compound, space group, system, theory, calculated E_gap [eV], lab value
rock-salt ZrN, Fm-3m, +2.4% uniaxial strain along [001], HSE, 0.00, "unstrained ZrN (Fm-3m): band gap 0 eV (a metal, no gap)"
KMnFeCl6, #149, -, HSE, 2.30, -
Hf2ZrSnS8, #12, -, rVV10, 0.51, -
Cs2Ac2SeS3, #6, -, HSE, 3.40, -
Heusler CrFe2Ga, Fm-3m, -, PBEsol+SOC, 0.00, -
MgB2Te4, #87, -, TASK, 0.54, -
UCdO4, #65, under uniaxial strain of +0.8% in the [001] direction, SCAN, 2.32, -
CsMgZnCl5, #15, -, r²SCAN+rVV10, 5.02, -
AgIn3As2Te2, #115, start: HSE06, GW (G₀W₀@HSE06), 0.53, -
NbRhGe, #216, -, HSE, 1.34, -
fresnoite-type Cs2V3O8, -, -, r²SCAN+U, 1.77, -
C14H12O8SZn, #13, -, r²SCAN+rVV10, 3.61, -
Y3Ni8Rh, #166, -, r²SCAN, 0.00, -
Mg2CdIO6, #146, -, HSE, 1.16, -
Hg2MnZnS2Se2, P1, +1.5% biaxial strain in the (001) plane, r²SCAN+rVV10, 0.71, -
Ga2Al4O8(O2), Pnnm, -, GW (G₀W₀@r²SCAN), 6.98, -
CaV2O4, Fddd, -, HSE, 2.62, "CaV2O4 (calcium ferrite type, Pnma): optical gap 0.07 eV (polycrystal, optical conductivity)"
Ga3Al2N4Sb, #8, -, HISS, 0.00, -
CdIn2SnAs3P, #9, -, r²SCAN, 0.00, -
BaCaCdSb2, #36, "uniaxial strain ∥ [100]: +3%, transverse dimensions constant", HSE, 0.60, -
Al2O3 (aluminum(III) oxide), #148, -, GGA-PBEsol, 5.81, "Al2O3 (hR10, R-3c): band gap 8.7 eV (ceramic, >99% purity)"
LuAl2Ga6, #191, -, r²SCAN, 0.00, -
MgHf2Zr3N6, #12, -, HSE, 0.00, -
Ca3ZnO, #74, -, r²SCAN, 0.00, -
La6Sc4Ga5BO24, #120, -, HSE, 4.50, -
ZnIn2GeO6, R3, -2.4% uniaxial strain along [0001], GGA-PBEsol, 1.47, -
InAlS3, #9, -, GGA-PBEsol, 1.68, -
TaRh3Ge3, #62, -, r²SCAN, 0.00, -
tetra-auricupride (AuCu), -, -, mBEEF, 0.00, -
Cu4CdZnP16, #2, -, HSE, 1.23, -
CsRbNpS3, #15, -, HSE, 2.18, -
Ca2NH, Fd-3m, -, r²SCAN, 1.92, -